| compound | space group | system | theory | remark | result | experiment |
|---|---|---|---|---|---|---|
| Ti-Mo-Cu compound TiMoCu2 | P4mm, No. 99 | - | MACE-MPA-0 (machine-learned potential) | - | lowest optical phonon at the zone centre (negative if imaginary) 117.1 cm⁻¹ | - |
| RbCaSb (rubidium calcium antimonide) | P4/nmm, No. 129 | - | DFT-PBEsol | - | lowest optical phonon at the zone centre (negative if imaginary) 46.30 cm⁻¹; mean lattice thermal conductivity at 300 K 1.270 W/(m K); lattice thermal conductivity across the c axis at 300 K 1.482 W/(m K); lattice thermal conductivity along the c axis at 300 K 0.844 W/(m K); mean lattice thermal conductivity at 300 K with a single isotope of each element 1.286 W/(m K) | - |
| Nb-Ru-Co compound NbRuCo2 | P4/mmm, No. 123 | - | DFT-r2SCAN | - | lowest optical phonon at the zone centre (negative if imaginary) 165.5 cm⁻¹ | - |
| rock-salt lanthanum monosulfide | - | -1.6% isotropic strain within the (001) plane | DFT-r2SCAN | - | lowest optical phonon at the zone centre (negative if imaginary) 254.1 cm⁻¹; resistivity from phonons at 300 K (in the basal plane) 15.67 μΩ cm; resistivity from phonons at 300 K (along c) 18.05 μΩ cm; electron-phonon coupling constant λ 0.423; electrons' mean free path at 300 K 7.125 nm | unstrained LaS (Fm-3m): resistivity = 25 μΩ cm (295 K); unstrained LaS (NaCl type, Fm-3m): resistivity = 30 μΩ cm |
| GaCuS2 (gallium copper sulfide) | P3m1, No. 156 | - | WC | - | lowest optical phonon at the zone centre (negative if imaginary) 58.57 cm⁻¹ | - |
| HfWRuC | P-6m2 | - | PET-OMAD-S (machine-learned potential) | - | lowest optical phonon at the zone centre (negative if imaginary) 38.17 cm⁻¹ | - |
| hexagonal tantalum diboride | - | under biaxial strain of -3% in the (11-20) plane, other dimensions fixed | DFT-r2SCAN | - | lowest optical phonon at the zone centre (negative if imaginary) 431.8 cm⁻¹; electron-phonon coupling constant λ 0.839; electrons' mean free path at 300 K 8.021 nm | - |
| zinc-blende aluminum phosphide | - | -1.6% isotropic strain within the (110) plane | WC | - | lowest optical phonon at the zone centre (negative if imaginary) 443.5 cm⁻¹ | - |
| InAlO3 | Pm-3m | - | SevenNet-0 (machine-learned potential) | - | lowest optical phonon at the zone centre (negative if imaginary) -128.4 cm⁻¹ | - |
| Cd5Be2S7 (cadmium beryllium sulfide) | R3m, No. 160 | - | PET-OMat-S (machine-learned potential) | - | lowest optical phonon at the zone centre (negative if imaginary) 26.17 cm⁻¹ | - |
| Ni3Si | Pm-3m | - | GFN1-xTB (tight binding) | - | lowest optical phonon at the zone centre (negative if imaginary) -43.26 cm⁻¹ | - |
| AuTa | P4/mmm | - | PET-OMAD-S (machine-learned potential) | - | lowest optical phonon at the zone centre (negative if imaginary) 104.5 cm⁻¹ | - |
| TiHfC2 | P4/mmm | - | DFT-PBEsol | - | lowest optical phonon at the zone centre (negative if imaginary) 227.7 cm⁻¹; resistivity from phonons at 300 K (in the basal plane) 17.78 μΩ cm; resistivity from phonons at 300 K (along c) 16.98 μΩ cm; electron-phonon coupling constant λ 0.229; electrons' mean free path at 300 K 16.42 nm | - |
| Ni-Ag-Rh compound NiAgRh2 | I4/mmm, No. 139 | - | PET-OMat-S (machine-learned potential) | - | lowest optical phonon at the zone centre (negative if imaginary) 142.9 cm⁻¹ | - |
| marcasite-type FeSe2 | Pnnm | -1% uniaxial strain along [001] | DFT-PBEsol | - | lowest optical phonon at the zone centre (negative if imaginary) 148.8 cm⁻¹; mean lattice thermal conductivity at 300 K 31.04 W/(m K); mean lattice thermal conductivity at 300 K with a single isotope of each element 36.92 W/(m K) | unstrained FeSe2 (Pnnm): thermal conductivity = 7.96 W/(m K) (polycrystal, 99.7% dense, 300 K, less the electrons' part, laser flash) |
| TaWMoC2 (tantalum tungsten molybdenum carbide) | R3m, No. 160 | - | PET-OMat-S (machine-learned potential) | - | lowest optical phonon at the zone centre (negative if imaginary) 93.84 cm⁻¹ | - |
| ordered GaSe0.5S0.5 | R3m, No. 160 | - | rev-vdW-DF2 | - | lowest optical phonon at the zone centre (negative if imaginary) 62.95 cm⁻¹; mean lattice thermal conductivity at 300 K 15.30 W/(m K); lattice thermal conductivity across the c axis at 300 K 22.03 W/(m K); lattice thermal conductivity along the c axis at 300 K 1.840 W/(m K); mean lattice thermal conductivity at 300 K with a single isotope of each element 16.03 W/(m K) | - |
| Ga2InP3 (gallium indium phosphide) | I-4m2, No. 119 | - | DFT-PBEsol | - | lowest optical phonon at the zone centre (negative if imaginary) 71.68 cm⁻¹; mean lattice thermal conductivity at 300 K 45.27 W/(m K); lattice thermal conductivity across the c axis at 300 K 51.64 W/(m K); mean lattice thermal conductivity at 300 K with a single isotope of each element 47.28 W/(m K) | - |
| LiBGeO4 | I-4, No. 82 | +1.6% isotropic strain within the (001) plane | DFT-PBEsol | - | lowest optical phonon at the zone centre (negative if imaginary) 230.1 cm⁻¹; mean lattice thermal conductivity at 300 K 16.44 W/(m K); lattice thermal conductivity across the c axis at 300 K 17.36 W/(m K); lattice thermal conductivity along the c axis at 300 K 14.61 W/(m K); mean lattice thermal conductivity at 300 K with a single isotope of each element 17.01 W/(m K) | - |
| Cd3S2Se | I-4m2, No. 119 | - | DFT-PBEsol | - | lowest optical phonon at the zone centre (negative if imaginary) 40.81 cm⁻¹; mean lattice thermal conductivity at 300 K 8.302 W/(m K); lattice thermal conductivity across the c axis at 300 K 8.916 W/(m K); mean lattice thermal conductivity at 300 K with a single isotope of each element 8.527 W/(m K) | - |
| Ti3SiCN3 | P4mm, No. 99 | - | SevenNet-l3i5 (machine-learned potential) | - | lowest optical phonon at the zone centre (negative if imaginary) -308.9 cm⁻¹ | - |
| InBPSb | R3m, No. 160 | - | DFT-PBEsol | - | lowest optical phonon at the zone centre (negative if imaginary) 63.22 cm⁻¹ | - |
| ordered Sc0.5Al0.5N | P3m1, No. 156 | under biaxial strain of +2.4% in the (0001) plane, other dimensions fixed | SevenNet-l3i5 (machine-learned potential) | - | lowest optical phonon at the zone centre (negative if imaginary) 196.4 cm⁻¹ | - |
| AgAuS | Cmcm | - | DFT (LDA) | doubtful: it relaxed to a cell whose proportions differ from the given one's by over 8% | lowest optical phonon at the zone centre (negative if imaginary) 29.86 cm⁻¹ | - |
| Ta-Co-Cu-Al compound TaCoCuAl | P4mm, No. 99 | - | MACE-MPA-0 (machine-learned potential) | - | lowest optical phonon at the zone centre (negative if imaginary) 94.63 cm⁻¹ | - |
| W-Ru-Al compound WRu2Al | Fm-3m, No. 225 | - | DFT (LDA) | - | lowest optical phonon at the zone centre (negative if imaginary) 150.4 cm⁻¹ | - |
| LiInPtSn | F-43m | - | DFT-PBEsol | - | lowest optical phonon at the zone centre (negative if imaginary) 93.44 cm⁻¹ | - |
| Li4SrCTe | R3m, No. 160 | at a pressure of 3 GPa | PET-OMat-S (machine-learned potential) | - | lowest optical phonon at the zone centre (negative if imaginary) 73.54 cm⁻¹ | - |
| antifluorite beryllium carbide | - | at a pressure of 20 GPa | DFT-PBEsol | - | lowest optical phonon at the zone centre (negative if imaginary) 757.1 cm⁻¹; mean lattice thermal conductivity at 300 K 175.6 W/(m K); mean lattice thermal conductivity at 300 K with a single isotope of each element 178.7 W/(m K) | Be2C (CaF2 type, Fm-3m) at ambient pressure: thermal conductivity = 21 W/(m K) |
| ordered InSe0.25S0.75 | Pm, No. 6 | - | DFT-PBEsol | - | lowest optical phonon at the zone centre (negative if imaginary) 37.45 cm⁻¹ | - |
| B2NP | P-6m2, No. 187 | - | rev-vdW-DF2 | - | lowest optical phonon at the zone centre (negative if imaginary) -222.6 cm⁻¹ | - |
| Nb-W-Mo compound NbWMo2 | Fm-3m, No. 225 | - | PET-OMAD-S (machine-learned potential) | - | lowest optical phonon at the zone centre (negative if imaginary) 179.9 cm⁻¹ | - |